First-principles data

| Formula | Space group | System | Method | Remark | Result | measured |
|---|---|---|---|---|---|---|
| yttrium magnesium chromium sulfide (YMg₂Cr₃S₈) | R3̄m | - | r2SCAN | - | electron effective mass in the ab plane 0.84 m_0; electron m* (∥ c) 17 m_0 | - |
| LiTiSi₂O₆ clinopyroxene | C2/c | - | r2SCAN+U | - | calculated E_gap 1.82 eV | - |
| Sr₂CN₂O | R3̄m | - | HSE06+BSE | - | binding energy of the lowest zero-momentum exciton 0.915 eV; spectral position of the lowest-energy bright exciton 4.238 eV; refractive index at 589 nm including excitonic effects 1.909 | - |
| calcium rhodium niobium oxide (Ca₂RhNbO₆) | P2₁/c | (001) face, 2 O termination above RhNb, from the bulk band edges | HSE06 | - | surface electron affinity (EA) 3.35 eV | - |
| Ga2GeTe | I-42d | - | AFQMC on cohesion (against r2SCAN+rVV10) | - | AFQMC correction to E_coh -0.07 eV atom⁻¹ | - |
| alpha-quartz GeO₂ | P3₁21 | hafnium-nitrogen pair (Hf_Ge–N_O) | HSE06 | the host may rearrange around Hf_Ge–N_O(+2) | E(2+/1+) - E_VBM 1.67 eV; E_CBM - E(2+/1+) 3.79 eV | - |
| GdPd2Ga | Pnma | - | r2SCAN | - | site-projected magnetic moment of Gd 7.10 Bohr magnetons | - |
| melt-quenched amorphous 30.5Bi₂O₃–25.8Ta₂O₅–43.8HfO₂ (mol%) | - | - | r2SCAN+rVV10 | a learned potential made the glass | high-frequency dielectric constant ε∞ 4.78; zero-frequency dielectric constant 27.1 | - |
| wolframite-type MgMoO4 | P2/c | Re substituting for Mg, 1 in 4 | r2SCAN | - | total magnetic moment per cell 1 Bohr magnetons; maximum atom-resolved spin moment 2.037 Bohr magnetons | - |
| cobalt manganese titanium sulfide (CoMn₂Ti₂S₈) | C2/m | - | r2SCAN | - | Co-projected ⟨ωph⟩ 142 cm⁻¹; Mn-projected ⟨ωph⟩ 192 cm⁻¹; Ti-projected ⟨ωph⟩ 178 cm⁻¹; S-projected ⟨ωph⟩ 242 cm⁻¹ | - |
| HfTi3Bi3 | R-3 | - | r2SCAN | - | site-projected magnetic moment of Hf -0.08 Bohr magnetons; site-projected magnetic moment of Ti 0.89 Bohr magnetons | - |
| magnesium zinc oxide (MgZnO₂) | P3m1 | magnesium vacancy | r2SCAN with HSE06 band edges | - | E(1−/2−) - E_VBM 2.20 eV; E_CBM - E(1−/2−) 1.33 eV | - |
| RbMnBr2F | P4/mmm | - | r2SCAN+U+rVV10 shifted to the HSE06 gap | - | ordinary refractive index at 589 nm 1.85; refractive index along the c axis at 589 nm 1.72 | - |
| xenotime-type ScPO₄ | - | - | HSE06 | - | mean atomic volume 10.5 Å³ per atom | volume 10.50 Å³/atom (diffraction) |
| Sc2InS | R3m | - | r2SCAN | - | L* 77; CIE a* 0.00; CIELAB yellow-blue coordinate b* 4; chroma C* 4 | - |
| intermetallic RaTl₃ | P6₃/mmc | - | r2SCAN | - | unscreened Drude ħω_p 3.67 eV; lowest of the three principal unscreened plasma energies 2.73 eV; lowest plasmon energy 8.93 eV; Q_LSP (−ε′/ε″) at 633 nm 0.27; total solar absorptance of an opaque surface 38 %; visible transmittance T_vis at a film thickness of 10 nm 24 % | - |